Simulation summary

Compound & Space group & System & experiment & Theory & Result \\
\hline
As2 Ga1 Li1 O7 & C2 & - & - & a calculation of effective masses (r2SCAN on HSE06's structure, without spin-orbit coupling) & smallest principal effective mass of holes 2.31 m_0; m$_h$* along the heaviest direction 11.63 m_0; energy separation to the next band at the valence band maximum 0.32 eV; closest approach in energy of the next band to the lowest conduction band in the vicinity of the CBM 3.66 eV; minimum splitting between the top two valence bands near the VBM 0.17 eV \\
Cs2 Pb1 Sr1 & Fm-3m & - & - & r2SCAN+rVV10 & formation energy 0.08 eV atom⁻¹ \\
Al1 Hg1 Pd6 & P4/mmm & - & - & DFT-r2SCAN & mass density 11.70 g/cm3; decomposition energy ΔE$_d$ (compound minus competing phases) 14 meV per atom; cohesive energy 3.98 eV atom⁻¹; DOS at the Fermi level 0.54 per eV per atom \\
Eu1 F4 Mg1 & Cmc2$_1$ & - & Eu1 F4 Mg1 (Cmcm): density 5.21 g/cm³ (X-ray density, X-ray powder diffraction) & DFT-r2SCAN & mass density 5.25 g/cm3; decomposition energy ΔE$_d$ (compound minus competing phases) 19 meV per atom; cohesive energy 5.18 eV atom⁻¹ \\
Ge1 P3 & R-3m & - & volume 17.81 Å³/atom (diffraction) & DFT-PBE & atomic volume 18.3 A^3/atom \\
hR24-WB$_3$ & - & - & - & DFT-r2SCAN & atomic volume 9.1 A^3/atom \\
2H-SiC & - & - & SiC (4H, P63mc): thermal conductivity 345 W/(m K) (single crystal, along c, 300 K, semi-insulating); SiC (6H, P63mc): thermal conductivity 4.9 W/(cm K) (single crystal, in the basal plane, 300 K, n-type, N impurity 1e17 per cm3, longitudinal heat flow); SiC (phase not stated): thermal conductivity 4.9 W/(cm K) (substrate) & DFT-PBEsol & min. optical phonon freq. at Γ (imag. as negative) 253.3 cm⁻¹; κ$_l$,avg (300 K) 499.1 W m⁻¹ K⁻¹; lattice thermal conductivity perpendicular to the c axis at 300 K 519.4 W m⁻¹ K⁻¹; κ$_L$ along the c axis at 300 K 458.7 W m⁻¹ K⁻¹; κ$_l$,avg (300 K, no isotope scattering) 564.5 W m⁻¹ K⁻¹ \\
Al1 B1 N2 & R3m & +3% biaxial strain in the (0001) plane & - & DFT (LDA) & m$_h$* (harmonic average over directions) 0.801 m_0; strain energy E$_s$ 25.80 meV per atom; direction-averaged in-plane stress σ$_{ip}$ (positive for tension) 16.49 GPa \\
Cr1 Se3 V2 & P6$_3$/mcm & - & - & DFT-r2SCAN & formation energy -0.91 eV atom⁻¹ \\
Ag6 Al11 Ca2 & R-3m & - & - & DFT-r2SCAN & atomic volume 18.1 A^3/atom \\
Cl6 Cu1 Ni1 Tl2 & I4/m & - & - & r2SCAN+U & largest site-resolved magnetic moment 1.62 μ_B; saturation magnetic polarisation J$_s$ 0.00 T; lowest energy among non-FM spin configurations, referenced to FM -2 meV per magnetic atom \\
wurtzite AlN & - & - & volume 10.43 Å³/atom (diffraction) & PET-OMat-S (machine-learned potential) & atomic volume 10.6 A^3/atom \\